Computed values

hybrid DFT (HSE06) gives Li4PbO4 (Cmcm, #63) a calculated least direct gap of 3.00 eV. r2SCAN+rVV10 gives Tl2AgCoF6 (Fm-3m) a calculated least direct gap of 1.67 eV. DFT (PBEsol) gives Zn2SSe (P-4m2, #115) ((001) plane strained biaxially by -0.8%) a static dielectric constant of 9.6. DD-r2SCANH gives alpha-Li3BN2 an excess of the least direct gap over the band gap by DD-r2SCANH of 0.58 eV. r2SCAN+rVV10, from the optical spectrum predicts that Li5Pt2 (P4/mbm, #127) (wavelength: 633, thickness: 10) has a plasma energy of the free electrons of 5.45 eV. DFT (r2SCAN) predicts that ZrVC2 (P4/mmm, #123) (remark: without LO-TO splitting) has a highest zone-center phonon frequency of 729 cm-1. DFT (r2SCAN) gives V2SiB2 (P6_3/mmc, #194) (ISPIN = 1) a formation energy of -0.53 eV/atom. DFT (LDA) gives MgCdZn2O4 (Pmm2, #25) (-3% biaxial (100) strain at constant perpendicular cell length) (remark: doubtful) a static dielectric constant of 8.4. DFT (r2SCAN) gives N substituting for O in Pt2O3Cl2 (I4_1, #80) a room-temperature width of the acceptor's emission band of 0.40 eV and a defect's Huang-Rhys factor of 5.9. DFT (r2SCAN) predicts that In2Ga4O9 (P-3c1, #165) has a formation energy of -1.93 eV/atom. DFT (r2SCAN) gives CuSi4P3 (R3m, #160) a density of 3.05 g/cm³, an energy above competing phases of 79 meV/atom, a cohesive energy of 4.22 eV/atom and a states at Fermi level of 0.02 per eV per atom. DFT (r2SCAN) gives BaPtPH (P2_13, #198) a formation energy of -0.90 eV/atom. DFT (PBEsol) gives Al2Pt (I4/mmm, #139) a bulk modulus of 158 GPa. PET-OMAD-S (machine-learned potential) gives Ag3Sn (Pm-3m) a shear modulus (Hill average) of 22.99 GPa, a Young's modulus (Hill average) of 64.45 GPa, an elastic constant C11 of 131.4 GPa, an elastic constant C12 of 98.08 GPa, an elastic constant C44 of 28.50 GPa and a Poisson's ratio (Hill average) of 0.402. In the lab, Ag3Sn (Pmmn) shows a Young's modulus of 75 GPa (nanoindentation). DFT (PBE) gives GdAuSi (P63/mmc) a largest atomic moment of 6.98 μB, a magnetisation of 1.29 T, a size of the spin polarisation at Fermi level of 54 % and a lead of parallel spins over the best other order of 6 meV per magnetic atom. hybrid DFT (HSE06) predicts that CsFe2F6 (Imma, #74) has a calculated least direct gap of 1.46 eV and a density of 4.04 g/cm³.